DFT results

Crystal & Symmetry & Case & expt. & Functional & Remark & Result \\
\hline
Sc₅Cu₂Sb & I4/mcm & - & - & r2SCAN & - & 3d-projected local density of states at the Fermi level per eV per scandium atom 1.22; 3d-projected local density of states at the Fermi level per eV per copper atom 0.10; 5s-projected local density of states at the Fermi level per eV per antimony atom 0.008; 5p-projected local density of states at the Fermi level per eV per antimony atom 0.13 \\
Li₂MnCrO₄ & C2/c & - & - & r2SCAN & - & compression modulus 133 GPa \\
Sn₂PbCdS₄ & P4/mmm & - & - & PBEsol & - & electronic DOS in a window of about ±0.4 eV centered on the Fermi energy 0.146 states/eV per atom \\
Cu7As & Pmmn & - & - & r2SCAN+rVV10 & - & plasma energy 5.93 eV; rms electron group velocity at E_F 7.44 ×10⁵ m/s; ρ·λ 11.2 ×10⁻¹⁶ Ω m²; smallest principal plasma frequency 3.41 eV; largest principal plasma frequency 7.27 eV; ρ × λ (best axis) 7.13 ×10⁻¹⁶ Ω m² \\
TiAu₂ & I4/mmm & - & - & PET-OMATPES (a learned potential that was trained on r2SCAN), at its own relaxed structure and not DFT's & - & E_f -0.48 eV/atom \\
BaCoTaO₅ & C2/c & - & - & r2SCAN+U & has imaginary modes & wavenumber of the most imaginary phonon mode -93 cm-1; ω_max 893 cm-1 \\
SrMoON₂ & P2₁/c & - & - & r2SCAN & - & average Bader volume per Sr atom 15.9 Å3; average Bader volume per Mo atom 9.7 Å3; average Bader volume per O atom 12.6 Å3; average Bader volume per N atom 13.8 Å3 \\
normal spinel magnesium orthotitanate & - & point defect Hᵢ, Δμ at the growth limit of lowest defect ΔH_f & - & r2SCAN with HSE06 band edges & - & charge-state +1 formation energy (E_F at the VB maximum) -1.76 eV; charge-state 0 formation energy (E_F at the VB maximum) 3.03 eV; charge-state -1 formation energy (E_F at the VB maximum) 6.84 eV \\
LiNbIrAl & F-43m & - & - & r2SCAN & - & energy above hull (E_hull) 0.0 meV per atom; E_coh 5.43 eV/atom; calculated density 9.16 g cm⁻³; ΔE_f with SOC -0.748 eV/atom \\
AlSi₂HS & P3m1 & - & - & rev-vdW-DF2 & - & compression modulus 32 GPa \\
Ca(ClO₄)₂·4H₂O & P1̄ & - & - & r2SCAN+rVV10 & - & average Bader charge of Ca 1.70 e; average Bader charge of H 0.63 e; average Bader charge of Cl 3.38 e; average Bader charge of O -1.13 e \\
Ni2HfGa & Fm-3m & (111) surface, ending in Ni over Ga & - & r2SCAN & - & work function φ 4.19 eV \\
magnetoplumbite-type PbGa₁₂O₁₉ & - & - & - & r2SCAN & - & E_f -2.03 eV/atom \\
NaPbIn₂Br₆ & R3 & - & - & r2SCAN+rVV10 shifted to the HSE06 gap & - & computed optical absorption onset relative to E_g 0.24 eV; direct absorption onset at α = 10 μm⁻¹ 0.79 eV; direct optical absorption coefficient α at λ = 589 nm 2.9 per μm; photovoltaic efficiency limit of a 0.5 μm film from direct optical transitions 7.4 % \\
YAu₆Sn & C2/m & - & - & r2SCAN & - & second-order elastic constant C44 16.2 GPa; second-order elastic constant C55 20.7 GPa; second-order elastic constant C66 18.7 GPa; second-order elastic constant C15 -10.4 GPa; second-order elastic constant C25 7.8 GPa; second-order elastic constant C35 13.6 GPa \\
VSF₃ & P2₁/c & - & - & r2SCAN+U & - & average Bader volume per V atom 8.5 Å3; average Bader volume per S atom 22.4 Å3; average Bader volume per F atom 14.4 Å3 \\
PrNi2 & Fd-3m & - & - & r2SCAN & - & transport spin polarisation P_t (negative for minority spin) 0.00 %; ω_p,min over all directions 3.43 eV; ω_p (maximum over directions) 3.43 eV; resistivity–mean free path product 18.7 10⁻¹⁶ Ω m²; ρ × λ (best axis) 18.7 10⁻¹⁶ Ω m²; (ρλ)_max (worst axis) 18.7 10⁻¹⁶ Ω m² \\
RbTl(H₂PO₄)₂ & P2₁ & - & - & r2SCAN & - & energy above hull (E_hull) 3 meV per atom; E_coh 4.41 eV/atom; calculated density 3.84 g cm⁻³; ΔE_f with SOC -1.798 eV/atom \\
Ba₆N₃Br₂F & P3̄m1 & - & - & the RPA on formation and cohesion (on r2SCAN's orbitals) & - & RPA atomization energy per atom 3.92 eV/atom; compound formation energy from RPA total energies -1.58 eV/atom \\
Zr₂CO (100) surface & Fd3̄m & - & - & r2SCAN & on (100), with the saddle 0.20 eV below the gas & r2SCAN activation energy for NH₃ dissociation from the gas phase 0.00 eV \\
LaMg9Al2 & I41/amd & - & - & r2SCAN & - & average Bader volume per La atom 30.7 Å3; average Bader volume per Mg atom 12.4 Å3; average Bader volume per Al atom 58.0 Å3 \\
Mg₃STe₂ & Imm2 & - & - & r2SCAN & - & frequency of the lowest Γ-point optical mode (negative values denote imaginary frequencies) 56.86 cm-1; ⟨ε_∞⟩ 4.689; directionally averaged long-wavelength refractive index 2.165 \\
low cristobalite (silica) & - & - & highest zone-centre phonon 1196 cm⁻¹ (powder, infrared spectroscopy) & r2SCAN & without LO-TO splitting & highest phonon wavenumber at q = 0 (without LO–TO splitting) 1203 cm-1 \\
CePt₂AlSi & P4/nmm & - & - & r2SCAN & - & volume per atom 18.4 A^3/atom \\